| compound | symmetry | case | experiment | theory | remark | result |
|---|---|---|---|---|---|---|
| RhIn2 | Fm-3m | on the lattice of AuIn2 | - | r2SCAN | - | D(E) averaged from about 0.2 eV below to about 0.2 eV above E<sub>F</sub> 0.556 states/eV per atom; average v<sub>F</sub> 8.021 10⁵ m/s; direction-averaged Drude plasma frequency 6.631 eV; product of resistivity and electron mean free path, averaged over directions 9.803 10⁻¹⁶ Ω m² |
| Y2Zn6In | P-3m1 | - | - | HSE06 | - | D(E) averaged from about 0.2 eV below to about 0.2 eV above E<sub>F</sub> 0.492 states/eV per atom |
| (001) MnFeB<sub>3</sub> surface | Cmcm | 5.9 Å film | - | r2SCAN | - | D(E) averaged from about 0.2 eV below to about 0.2 eV above E<sub>F</sub> 0.310 states/eV per atom; spin polarization P close to the Fermi level -33.29 %; maximum spin magnetic moment on a single atom 2.950 μ_B |
| BaPdIn | P-62m | (10-10) surface, 13.4 Å film | - | r2SCAN | doubtful | D(E) averaged from about 0.2 eV below to about 0.2 eV above E<sub>F</sub> 0.546 states/eV per atom |
| CaC2-type yttrium dicarbide | - | - | - | r2SCAN+D3(BJ)+SOC | - | D(E) averaged from about 0.2 eV below to about 0.2 eV above E<sub>F</sub> 0.240 states/eV per atom; average v<sub>F</sub> 9.718 10⁵ m/s |
| Hf<sub>2</sub>ZrRh | P4/mmm | +1.6% uniaxial strain along [110], other dimensions held | - | r2SCAN | - | D(E) averaged from about 0.2 eV below to about 0.2 eV above E<sub>F</sub> 0.892 states/eV per atom; average v<sub>F</sub> 3.575 10⁵ m/s; strain energy 3.168 meV/atom; σ<sub>uniaxial</sub> (tensile > 0) 3.117 GPa |
| (11-20) MgTi<sub>2</sub>C surface | R3m | 6.1 Å film | - | LDA | - | D(E) averaged from about 0.2 eV below to about 0.2 eV above E<sub>F</sub> 0.875 states/eV per atom |
| L10 iron platinum | P4/mmm | - | ordered moment = 2.8 μB (for Fe, by neutron diffraction, on a bulk sample) | r2SCAN | - | D(E) averaged from about 0.2 eV below to about 0.2 eV above E<sub>F</sub> 0.569 states/eV per atom; average v<sub>F</sub> 5.746 10⁵ m/s; spin polarization P close to the Fermi level -55.17 %; maximum spin magnetic moment on a single atom 3.351 μ_B |
| MnCoZn<sub>4</sub> | Immm | on the lattice of MnRuZn4 | - | HSE06 | - | D(E) averaged from about 0.2 eV below to about 0.2 eV above E<sub>F</sub> 0.211 states/eV per atom; spin polarization P close to the Fermi level -18.30 %; maximum spin magnetic moment on a single atom 4.224 μ_B |
| NbCoNiSi<sub>2</sub> | I-4m2 | - | - | HSE06 | - | D(E) averaged from about 0.2 eV below to about 0.2 eV above E<sub>F</sub> 0.229 states/eV per atom; spin polarization P close to the Fermi level -38.77 %; maximum spin magnetic moment on a single atom 1.478 μ_B |
| hexagonal close-packed elemental ruthenium | - | +1.5% uniaxial strain along [11-20], other dimensions held | - | r2SCAN | - | D(E) averaged from about 0.2 eV below to about 0.2 eV above E<sub>F</sub> 0.800 states/eV per atom; average v<sub>F</sub> 6.563 10⁵ m/s; strain energy 5.329 meV/atom; σ<sub>uniaxial</sub> (tensile > 0) 8.599 GPa |
| WMo5Al2 | P-4m2 | - | - | PBEsol | - | D(E) averaged from about 0.2 eV below to about 0.2 eV above E<sub>F</sub> 0.439 states/eV per atom; G<sub>H</sub> 134.3 GPa; aggregate Young's modulus Y (VRH) 340.6 GPa; stiffness matrix element C11 470.3 GPa; stiffness matrix element C12 134.3 GPa; stiffness matrix element C13 127.7 GPa |
| Mo<sub>4</sub>AuC<sub>2</sub>As | P-6m2 | on the lattice of Ta4AuC2As | - | r2SCAN | - | D(E) averaged from about 0.2 eV below to about 0.2 eV above E<sub>F</sub> 0.625 states/eV per atom |
| ordered TiCo<sub>2</sub>Ga<sub>0.5</sub>Al<sub>0.5</sub> | P4/mmm | - | - | r2SCAN | - | D(E) averaged from about 0.2 eV below to about 0.2 eV above E<sub>F</sub> 0.289 states/eV per atom; spin polarization P close to the Fermi level 94.51 %; maximum spin magnetic moment on a single atom 0.870 μ_B |
| Y<sub>2</sub>HfP<sub>3</sub> | I4/mmm | - | - | HSE06 | - | D(E) averaged from about 0.2 eV below to about 0.2 eV above E<sub>F</sub> 0.215 states/eV per atom |
| ordered Hf<sub>0.25</sub>Zr<sub>0.75</sub>N | C2/m | +1.5% uniaxial strain along [100] | - | PBEsol | - | D(E) averaged from about 0.2 eV below to about 0.2 eV above E<sub>F</sub> 0.313 states/eV per atom; strain energy 2.732 meV/atom; σ<sub>uniaxial</sub> (tensile > 0) 5.103 GPa |
| (110) Cu<sub>4</sub>As surface | I4/m | 8.2 Å film | - | WC | - | D(E) averaged from about 0.2 eV below to about 0.2 eV above E<sub>F</sub> 0.355 states/eV per atom |
| Rb2NbBr6 | C2/m | - | - | MS-B86bl | - | D(E) averaged from about 0.2 eV below to about 0.2 eV above E<sub>F</sub> 1.146 states/eV per atom |
| LiAgRuH<sub>6</sub> | P-6m2 | on the lattice of LiInRuH6 | - | SCAN | - | D(E) averaged from about 0.2 eV below to about 0.2 eV above E<sub>F</sub> 0.284 states/eV per atom |
| BaN2 | I4/mmm | - | - | PBEsol | - | D(E) averaged from about 0.2 eV below to about 0.2 eV above E<sub>F</sub> 0.564 states/eV per atom; average v<sub>F</sub> 5.432 10⁵ m/s; G<sub>H</sub> 27.20 GPa; aggregate Young's modulus Y (VRH) 71.74 GPa; stiffness matrix element C11 85.39 GPa; stiffness matrix element C12 64.91 GPa |
| Ir2In2B | Immm | - | - | LDA | - | D(E) averaged from about 0.2 eV below to about 0.2 eV above E<sub>F</sub> 0.314 states/eV per atom |
| NbIrRhPt | Pmmm | - | - | vdW-DF3-opt2 | - | D(E) averaged from about 0.2 eV below to about 0.2 eV above E<sub>F</sub> 0.625 states/eV per atom; average v<sub>F</sub> 4.070 10⁵ m/s |
| (11-20) Ti<sub>10</sub>Sn<sub>7</sub> surface | P-31m | 8.1 Å film | - | HISS | - | D(E) averaged from about 0.2 eV below to about 0.2 eV above E<sub>F</sub> 0.658 states/eV per atom |
| (100) TaNb<sub>6</sub>Mo<sub>2</sub> surface | C2/m | 19.5 Å film | - | WC | - | D(E) averaged from about 0.2 eV below to about 0.2 eV above E<sub>F</sub> 1.055 states/eV per atom |
| Ca<sub>4</sub>Pt<sub>2</sub>FeNiN<sub>2</sub> | I4/mmm | +0.8% biaxial strain in the (001) plane | - | r2SCAN+rVV10 | - | D(E) averaged from about 0.2 eV below to about 0.2 eV above E<sub>F</sub> 0.252 states/eV per atom; spin polarization P close to the Fermi level 58.49 %; maximum spin magnetic moment on a single atom 2.211 μ_B |
| Ce<sub>2</sub>PtRh<sub>5</sub>B<sub>2</sub> | I4/mmm | - | - | PBEsol | doubtful | D(E) averaged from about 0.2 eV below to about 0.2 eV above E<sub>F</sub> 1.655 states/eV per atom |
| Sr<sub>2</sub>Ni<sub>3</sub> | P-3m1 | - | - | HSE06 | - | D(E) averaged from about 0.2 eV below to about 0.2 eV above E<sub>F</sub> 0.624 states/eV per atom; G<sub>H</sub> 17.02 GPa; aggregate Young's modulus Y (VRH) 44.37 GPa; stiffness matrix element C11 112.3 GPa; stiffness matrix element C12 41.85 GPa; stiffness matrix element C13 4.24 GPa |
| Ta4C3Si | Pmm2 | on the lattice of Mo4C3Si | - | MS-PBEl | - | D(E) averaged from about 0.2 eV below to about 0.2 eV above E<sub>F</sub> 0.618 states/eV per atom |
| ordered InAs<sub>0.2</sub>Sb<sub>0.8</sub> | R3m | - | - | revTPSS | - | D(E) averaged from about 0.2 eV below to about 0.2 eV above E<sub>F</sub> 0.044 states/eV per atom |
| NbV<sub>4</sub>Rh | F-43m | - | - | PBEsol | - | D(E) averaged from about 0.2 eV below to about 0.2 eV above E<sub>F</sub> 1.257 states/eV per atom; G<sub>H</sub> 71.86 GPa; aggregate Young's modulus Y (VRH) 193.2 GPa; stiffness matrix element C11 295.1 GPa; stiffness matrix element C12 162.0 GPa; stiffness matrix element C44 75.63 GPa |
| YCo<sub>2</sub>P<sub>2</sub> | I4/mmm | - | - | revTPSS | - | D(E) averaged from about 0.2 eV below to about 0.2 eV above E<sub>F</sub> 0.380 states/eV per atom; spin polarization P close to the Fermi level 1.51 %; maximum spin magnetic moment on a single atom 0.700 μ_B |
| Ag4Zn5 | I4/mmm | - | - | PBEsol | - | D(E) averaged from about 0.2 eV below to about 0.2 eV above E<sub>F</sub> 0.243 states/eV per atom; stiffness matrix element C11 182.4 GPa; stiffness matrix element C12 59.60 GPa; stiffness matrix element C13 96.29 GPa; stiffness matrix element C33 126.6 GPa; stiffness matrix element C44 43.17 GPa |